First-principles data

a RhTe(10-10)/Ir2P(110) stack was studied in r2SCAN+rVV10, where its work of separation per unit area equals 2.22 J/m^2, its shortest interatomic distance across the interface equals 2.61 Å and its work function of RhTe minus that of Ir2P equals -0.35 eV.

Within SevenNet-0 (machine-learned potential), triclinic Al3Co3Li3Nb2Ta (No. 1) is found to have an atomic volume of 14 Å³/atom.

Within HSE06+D3(BJ), 3R-GaSe is found to have a calculated VBM–CBM gap of 1.9 eV. Experiment gives it a band gap of 2.0 eV.

the orthorhombic Br2Cl2CuRb2(1 1 0) surface (No. 64) (slab thickness = 9.8 Å) was studied in LAK, where its largest single-site spin moment (m_max) equals 0.553 μ_B.

Within DFT (r2SCAN), hexagonal NbRh6Zr (No. 194) is found to have a nearest-neighbour spacing d(Rh–Rh) of 2.71 Å, a shortest Zr–Rh bond length of 2.75 Å and a shortest Nb–Rh bond length of 2.76 Å.

HfO2 (Pnma) was studied in DFT (PBEsol), where its mass density equals 5.656 g/cm^3, its average distance from each atom to its closest neighbor equals 1.981 Å, its a-axis length equals 6.444 Å, its lattice constant b equals 3.984 Å, its cell length c equals 9.629 Å and its mean bond length between the Hf site and its 5 nearest neighbours equals 2.024 Å. As measured, HfO2 (phase not stated) has a density of 10.01 g/cm³.

cubic Ir7W (No. 225) was studied in rSCAN, where its ΔEf equals -0.1 eV/atom.

trigonal ordered NiI0.5Br1.5 (No. 164) was studied in r2SCAN+U+rVV10, where its valence-band hole effective mass within the ab plane equals 1.0 m_0.

Within r2SCAN+rVV10, F-43m GaSb(110) on Fm-3m PbS(100) is found to have a work of separation per unit area of 0.480 J/m^2 and a shortest interatomic distance across the interface of 2.40 Å.

Within DFT (r2SCAN), orthorhombic AgF7Sb (No. 62) is found to have an energy above hull (E_hull) of 0.0 meV atom⁻¹, a cohesive energy Ec of 3.38 eV/atom, a mass density of 4.20 g/cm^3 and a formation energy per atom including spin-orbit coupling of -2.094 eV/atom.

N at the S position (N_S) in cubic Na2S (at the allowed chemical potentials that minimize its formation energy) was studied in r2SCAN with HSE06 band edges, where its defect formation energy with EF halfway between the VBM and CBM equals 2.42 eV.

the tetragonal Co4Ir(1 1 0) surface (No. 87) (slab thickness = 7.9 Å) was studied in DFT (PBEsol), where its near-Fermi-level density of states (DOS, window half-width ≈ 0.2 eV) equals 1.604 states/eV per atom, its spin polarisation near the Fermi level equals -38.03 % and its largest single-site spin moment (m_max) equals 1.860 μ_B.

Within DFT (r2SCAN), cubic Au4Mg3Sn (No. 229) is found to have a Bader partial charge averaged over Mg sites of 1.62 e, a Bader partial charge averaged over Au sites of -1.39 e and a Bader partial charge averaged over Sn sites of 0.68 e.

rhombohedral Bi2Te3 was studied in r2SCAN+SOC (remark: The undoped crystal's own electrons and holes change the coefficient by 10 μV/K or more up to 10¹⁹ per cm³ at 300 K, up to 10²⁰ at 600 K and up to 10²⁰ at 900 K, and the second set's often at heavier doping and lower temperature too. Those values hang on the gap, and on giving electrons and holes the same relaxation time. r2SCAN usually makes a gap too narrow. HSE06 gives these bands a gap of 0.09 eV), where its intrinsic electrical conductivity divided by the relaxation time at 300 K equals 0.68 ×10¹⁸ per Ω m s, its intrinsic electrical conductivity divided by the relaxation time at 600 K equals 3.6 ×10¹⁸ per Ω m s and its intrinsic electrical conductivity divided by the relaxation time at 900 K equals 7.7 ×10¹⁸ per Ω m s.

Within DFT (r2SCAN), La2B3Cl (P-6m2) is found to have a perceptual lightness L* of 69, an a* (CIELAB colour) of 5, a colour coordinate b* of 0.00 and a chroma (C*ab) of 5.

Within DFT (PBEsol), tetragonal GeNbTi (No. 139) is found to have a minimum optical phonon frequency ω_min at the Γ point (imaginary modes negative) of 108.5 cm⁻¹, a phonon-limited basal-plane resistivity at 300 K of 18.73 μΩ·cm, a ρc (phonon-limited, 300 K) of 50.48 μΩ·cm, a λe-ph of 0.306 and an electron mean free path (EMFP) at 300 K of 6.258 nm.

TiFePtAl (F-43m) was studied in DFT (r2SCAN), where its B0 equals 179 GPa.

Within r2SCAN+rVV10, monoclinic C16H10I2O2 (No. 15) is found to have an energy above hull (E_hull) of 271 meV atom⁻¹, a cohesive energy Ec of 5.19 eV/atom, a mass density of 2.18 g/cm^3 and a formation energy per atom including spin-orbit coupling of -0.011 eV/atom.

monoclinic In2Se3Sn3Te3 (No. 12) was studied in MACE-MPA-0 (machine-learned potential), where its atomic volume equals 30 Å³/atom.

NaLi3Pa2S6 (C2/m) was studied in hybrid DFT (HSE06), where its calculated VBM–CBM gap equals 1.3 eV.

rhombohedral Cs2O12Pa3U (No. 166) was studied in DFT (r2SCAN), where its mean-field ordering temperature equals 39 K, its Weiss constant θ equals 38 K and its magnon bandwidth W equals 388 meV.

cubic Cl15IrTh6 (No. 229) was studied in r2SCAN+rVV10, where its conduction-band effective mass equals 8.60 m_0.

Within DFT (r2SCAN), tetragonal CaNiP2Pd (No. 119) is found to have an imaginary dielectric function ε2 (interband only) at 3 eV of 12 and an imaginary dielectric function ε2 (interband only) at 5 eV of 6.5.

Tl3DyTm2Se6 (C2/m) was studied in r2SCAN+rVV10, where its mh* (⊥ ab plane) equals 0.15 m_0, its mh* along b equals 0.47 m_0 and its hole effective mass along a equals 0.47 m_0.